Compound; Symmetry; Case; measured; Theory; Remark; Result
Li2Mg3Si2; R3m; -; -; HSE06; -; computed band gap 0.38 eV
Cmcm HfGe2(021) on R-3m Sb(0001); -; -; -; r2SCAN+rVV10; -; "work of separation 0.70 J/m²; shortest distance across 2.73 Å; contact potential 0.51 eV"
BaSrNF; R3m; -; -; PET-MAD-S 1.6 (machine-learned potential); -; "shear modulus (Hill average) 19.61 GPa; Young's modulus (Hill average) 52.16 GPa; elastic constant C11 99.49 GPa; elastic constant C12 40.69 GPa; elastic constant C13 20.82 GPa; elastic constant C33 97.73 GPa"
Mn2Ni; Pnma; -; -; r2SCAN; -; volume 12.9 Å³/atom
K2CuAuO4; Amm2; -; -; PBEsol; -; bulk modulus 36 GPa
AuAsS; Pca21; -; -; vdW-DF3-opt2; -; formation energy -0.09 eV/atom
gadolinium phosphide (GdP); Fm-3m; -; -; r2SCAN; -; "interband ε2 (3 eV) 8.0; interband ε2 (5 eV) 8.3"
BaLa2MgS5; I4/mcm; ε_[110] = -1%, uniaxial; -; PBEsol; -; "hole mass (harmonic mean over directions) 0.687 m_e; energy relative to the unstrained cell 0.699 meV/atom; uniaxial stress, positive in tension -0.896 GPa"
La2NiSnO6; R-3; -; -; r2SCAN+U; -; Curie Weiss temperature -33 K
Pt(Pb) alloy at 500 K; -; -; -; r2SCAN; -; "segregation energy at the deepest site -1.03 eV; volume added per dissolved atom 6.91 Å³"
Sr2ScLaIr; P4/mmm; -; -; HISS; -; computed band gap 0.00 eV
Sr4Ir6O19; I23; -; -; r2SCAN; -; "density 7.53 g/cm³; energy above competing phases -16 meV/atom; cohesive energy 5.14 eV/atom; states at Fermi level 0.20 per eV per atom"
Pt2.25Sc0.75In; Pm-3m; random alloy; -; r2SCAN; The cell didn't keep the structure that is given, since its atoms moved up to 1.0 Å from their sites and it was strained by 8%, so its values are those of a distorted form; volume 17.5 Å³/atom
MoGa12Al6; R-3; -; -; r2SCAN; -; "mean Bader charge (Mo) -1.09 e; mean Bader charge (Ga) -0.42 e; mean Bader charge (Al) 1.03 e"
rock-salt scandium mononitride; -; Sc 2p photoelectron line, reference: scandium, in space group 194; -; r2SCAN; -; "binding energy from the valence band top 398.54 eV; binding energy shift 0.24 eV; initial state part of the shift -1.49 eV; screening part of the shift 1.73 eV"
CuMg2Se6; P2_1/c; -; -; r2SCAN+rVV10; -; "shear modulus 30 GPa; Young's modulus 77 GPa"
Ga2CrSbO8; Cmmm; temp. 600 K; -; r2SCAN+U; -; "lattice thermal conductivity (a) 6.6 W/(m K); lattice thermal conductivity (b) 4.3 W/(m K); lattice thermal conductivity (c) 7.3 W/(m K)"
Fe2CoB2; P4/mbm; -; -; r2SCAN; -; "resistivity times mean free path along worst axis 12.6 ×10⁻¹⁶ Ω m²; spin polarisation of current 54 %"
CsLi2HoI6; R-3; -; -; r2SCAN+rVV10 shifted to the HSE06 gap; -; "refractive index at long wavelengths 1.85; electronic permittivity 3.42; refractive index at 589 nm 1.90; birefringence at long wavelengths 0.015; birefringence at 589 nm 0.020; Abbe number 22"
Ba3Al(BO3)3; R-3; V_B; -; r2SCAN with HSE06 band edges; -; "transition level above valence band (-1/-3) 3.14 eV; transition level below conduction band (-1/-3) 3.20 eV"
Hf2CN; P4/mmm; -; -; HSE06; doubtful: it includes the strain energy of another functional's geometry; energy relative to the Pmm2 order -1.119 meV/atom
ytterbium nickel borocarbide (YbNi2B2C); I4/mmm; -; -; optB88-vdW; -; density of states within about 0.4 eV of the Fermi level 0.252 states/eV per atom
Cr4InTe8; F-43m; ↑↑↓↓; -; HSE12s; -; largest spin moment on one atom 3.310 μB
sodium triniobate (NaNb3O8); Ibam; -; -; r2SCAN shifted to the HSE06 gap; -; "refractive index at long wavelengths 2.29; electronic permittivity 5.26; refractive index at 589 nm 2.37; birefringence at long wavelengths 0.078; birefringence at 589 nm 0.092; Abbe number 23"
AlInN2(010) [wurtzite (10-10)]/NaInS2(10-14) stack; -; -; -; r2SCAN+rVV10 with HSE06 band edges; -; "valence offset (film less substrate) 0.32 eV; conduction offset (film less substrate) 0.03 eV"
beta-molybdenum disilicide; P6_222; P_Si; -; HSE06; further charges may be stable; "transition level above valence band (+1/0) 0.54 eV; transition level below conduction band (+1/0) 0.00 eV"
nickel monosilicide (NiSi); C2/m; -; NiSi (Pnma): plasma energy 3.8 eV (Drude fit to optical constants); r2SCAN; -; "plasma frequency 5.79 eV; rms Fermi velocity 7.32 ×10⁵ m/s; resistivity times mean free path 10.9 ×10⁻¹⁶ Ω m²; lowest plasma frequency 5.14 eV; highest plasma frequency 6.68 eV; resistivity times mean free path along best axis 8.40 ×10⁻¹⁶ Ω m²"
C3H8ClNO4; P2_1/c; at 3 GPa; -; r2SCAN+D3(BJ); doubtful: two programs disagree under rVV10; hole mass (harmonic mean over directions) 3.700 m_e
Ba3Sc2WO9; P-3m1; at 600 K; -; r2SCAN; -; "frequency below which heat is carried in 100 nm grains (50%) 81 cm-1; frequency below which heat is carried in 100 nm grains (90%) 331 cm-1"
P63/mmc PdTe(10-11) on Pnnm In4Te3(100); -; -; -; r2SCAN+rVV10; this method failed a lab check: work of separation; work of separation 1.09 J/m²
Al2GeS; I-42d; -; -; phonons at Γ and the response to a field (r2SCAN); -; "static permittivity, as AMSET was given it 12.2; polar phonon's effective energy 47 meV"
LaBiCu2O2Te2; P4mm; -; -; r2SCAN; -; "energy above hull 60 meV/atom; cohesive energy 4.36 eV/atom; density 7.89 g/cm³; formation energy with spin-orbit coupling -1.274 eV/atom"